Task: estimate the r2SCAN+rVV10 result for Cs2Rb2HgSb2 (R-3m).
Answer: volume 50 Å³/atom

Task: estimate the r2SCAN meta-GGA result for Ca2CoAgN (P4/mmm).
Answer: volume 18 Å³/atom

Task: estimate the HSE06 hybrid DFT result for Ac2HfN2S2 (I4/mmm).
Answer: volume 20 Å³/atom

Task: estimate the r2SCAN meta-GGA result for SrCu2Al2 (P4/nmm).
Answer: volume 19 Å³/atom

Task: estimate the r2SCAN meta-GGA result for MoNi4 (I4/m).
Answer: volume 11 Å³/atom
Experiment gives it a volume of 11.66 Å³/atom (diffraction).

Q: What does r2SCAN meta-GGA give for Na4Al3Si3O12Cl (P-43n)?
A: The volume is 15 Å³/atom.
Experiment gives Na4Al3Si3O12Cl (P-43n) a volume of 15.23 Å³/atom (diffraction).

Task: estimate the r2SCAN meta-GGA result for Zr2TiN3 (I4/mmm).
Answer: volume 11 Å³/atom

Task: estimate the PET-OMat-S (machine-learned potential) result for Pb6HgS6Se (R3m) (remark: doubtful: it relaxed to a cell whose proportions differ from the given one's by over 8%).
Answer: volume 35 Å³/atom

Q: What does r2SCAN meta-GGA give for LiCu2Sn (P6_3/mmc)?
A: The volume is 15 Å³/atom.

Task: estimate the r2SCAN+rVV10 result for Ba3Ag2 (R-3).
Answer: volume 40 Å³/atom